r2SCAN+U+rVV10 predicts that CoRe2O8 in P-3m1 has a dE_g/dP of -53.9 meV/GPa, a calculated change in band gap per unit volumetric strain of 0.89 eV, a calculated dE_g^dir/d ln V of 0.57 eV, a log-log slope of magnetic moment versus volume of -0.01 and a K of 16.5 GPa.

r²SCAN predicts that TaWB2 in Amm2 has a shear modulus G of 216 GPa, a Young's modulus (Y) of 532 GPa, a Poisson's ratio ν of 0.23, a crystal density of 14.9 g/cm^3, a K of 330 GPa and a universal anisotropy index A^U of 0.14. When Ta0.5W0.5B (alloy, Cmcm) is measured, the bulk modulus is 337 GPa (radial X-ray diffraction in a diamond-anvil cell).

r2SCAN+rVV10 predicts that Mg3Hg2Se5 in I-4m2 has a phonon cutoff frequency of 329 cm-1 and a frequency of the highest longitudinal optical (LO) mode at the Γ point of 329 cm-1.

AM05 gives Pb<sub>3</sub>Se<sub>4</sub>Sn in No. 12 (remark: doubtful: it includes the strain energy of another functional's geometry) a heat of formation of -0.56 eV per atom.

HSE06 predicts that Fe<sub>2</sub>(C<sub>2</sub>O<sub>4</sub>)(HPO<sub>4</sub>)<sub>2</sub>·4H<sub>2</sub>O in No. 14 has a calculated E<sub>g</sub> of 4.11 eV.

HSE06 gives OsRuTe<sub>4</sub> in No. 10 a calculated E<sub>g</sub> of 1.05 eV.

r²SCAN predicts that O<sub>14</sub>P<sub>4</sub>Sn<sub>3</sub>Zn in No. 14 has an electron effective mass along [100] of 1.5 m_e, an effective electron mass in the b direction of 1.9 m_e and an electron effective mass perpendicular to the ab plane of 35 m_e.

r²SCAN predicts that orthorhombic perovskite sodium antimonate has a dE_g/dP of 71.8 meV/GPa, a calculated change in band gap per unit volumetric strain of -10.7 eV, a calculated dE_g^dir/d ln V of -10.7 eV and a K of 149 GPa.

r2SCAN with HSE06 band edges predicts that O<sub>i</sub> in 6H-barium titanate (remark: further charges may be stable; The perfect crystal gains by a distortion that a defect or a carrier set off in another calculation, so it is probably unstable at 0 K, and these numbers are for the undistorted form) has a zero-phonon line energy E<sub>ZPL</sub> for capture of a hole by the defect with charge -2 of 1.71 eV and a classical hole capture barrier (q = -2) of 0.06 eV.

HSE06 predicts that NaO<sub>7</sub>V<sub>3</sub> in No. 1 has a calculated minimum direct band gap of 2.68 eV, a crystal density of 3.43 g/cm^3 and an energy relative to competing phases of 10 meV/atom.

PBEsol predicts that ordered Sn<sub>2.5</sub>Ge<sub>0.5</sub>C<sub>2</sub> in No. 119 has a cell volume per atom of 18.1 Å3/atom.

HSE06+SOC predicts that electrons in TiSn2O6 in P42/mnm has a highest power factor normalised by the relaxation time at 600 K with a Seebeck coefficient of magnitude no less than 100 microvolts per K of 15 ×10¹⁰ W/(m K² s).

r2SCAN+rVV10 gives Nb2PtSe2S4 in C2/m a density of states at the Fermi level with spin-orbit coupling of 0.16 per eV per atom.

r²SCAN gives AgSSe<sub>2</sub>SrY in No. 63 a one-dimensional rms displacement of Ag atoms at 0 K of 0.046 angstrom, a one-dimensional rms displacement of Sr atoms at 0 K of 0.049 angstrom, a one-dimensional rms displacement of Y atoms at 0 K of 0.041 angstrom, a one-dimensional rms displacement of Se atoms at 0 K of 0.044 angstrom and a one-dimensional rms displacement of S atoms at 0 K of 0.052 angstrom.

r2SCAN+rVV10 gives C2/c Cu6Sn5(001) on F-43m InAs(110) (remark: this method failed a lab check: work of separation) a work of separation of 1.16 J m⁻².

r²SCAN predicts that hexagonal tungsten disilicide (300 K) has a cutoff frequency for 50% of the phonon heat transport of 85 cm-1 and a cutoff frequency for 90% of the phonon heat transport of 193 cm-1.

HSE06 gives a randomly mixed alloy of Ca<sub>0.75</sub>Cr<sub>0.25</sub>O in No. 225 a calculated E<sub>g</sub> of 2.56 eV.

r²SCAN gives potassium yttrium carbonate (KY(CO<sub>3</sub>)<sub>2</sub>) in No. 15 a K<sub>0</sub> of 62 GPa.

r²SCAN gives GeNiPr in No. 62 a spectral reflectance R(λ) at 450 nm of 44 %, a spectral reflectance R(λ) at 550 nm of 42 %, a spectral reflectance R(λ) at 633 nm of 45 % and a spectral reflectance R(λ) at 650 nm of 45 %.

HSE06 predicts that Co3CrSe4 in P-43m has a calculated minimum direct band gap of 0.79 eV.

r²SCAN gives MoO3 in Pnma an electron effective mass along [100] of 0.32 m_e, an effective electron mass in the b direction of 1.2 m_e and an effective mass of electrons along the crystallographic c axis of 1.3 m_e.

r²SCAN gives Mg4Al5 in P63/mmc a density of electronic states at ε<sub>F</sub> of 0.41 per eV per atom.

r2SCAN+D3(BJ) predicts that a sheet of Al2Si2P3Br3 in P31m (2 layers) has an energy of cleavage of 0.21 J m⁻².

HSE06 predicts that Mg2ZnO3 in Cmc21 has an energy relative to competing phases of 57 meV/atom.

vdW-DF3-opt2 predicts that GeN<sub>2</sub>SiV<sub>4</sub> in No. 187 has an electronic density of states near the Fermi level (within about 0.2 eV) of 0.841 states/eV per atom.

PBEsol predicts that fluorite-type strontium chloride in No. 225 (ε<sub>biax</sub> = -4.5% in the (001) plane, all other strains zero) has a strain-induced change in total energy of 38.21 meV/atom and an average of the two in-plane principal stresses (tension taken as positive) of -5.277 GPa.

r²SCAN predicts that the (110) surface of PtSbSe in P213 (ending in Se over Pt2SbSe) has a work function of 5.11 eV.

r2SCAN with HSE06 band edges predicts that Sr<sub>i</sub> in O<sub>9</sub>Sr<sub>4</sub>Ta<sub>2</sub> in No. 176 (growth conditions most conducive to defect formation) (remark: further charges may be stable) has a formation energy for E<sub>F</sub> in the middle of the band gap of -0.33 eV.

r2SCAN+rVV10 gives CaB2N2H10 in C2 a convex hull distance ΔE<sub>hull</sub> of 37 meV/atom, a cohesive energy of 3.68 eV per atom and a crystal density of 1.38 g/cm^3.

HSE06 gives LiRbSe<sub>4</sub>Y<sub>2</sub> in No. 63 a calculated E<sub>g</sub> of 2.36 eV.

HSE06+SOC gives W3MoSe6S2 in P3m1 an undoped conductivity σ along lattice vector a divided by scattering time τ at 600 K of 0.0044 ×10¹⁸ per Ω m s and an undoped conductivity σ along lattice vector a divided by scattering time τ at 900 K of 0.086 ×10¹⁸ per Ω m s.

r²SCAN gives AuPd<sub>6</sub>SbSr<sub>2</sub> in No. 12 a L* (CIELAB colour) of 79, a colour parameter a* of -1, a yellowness (b*) of 3 and a CIE 1976 a,b chroma of 3.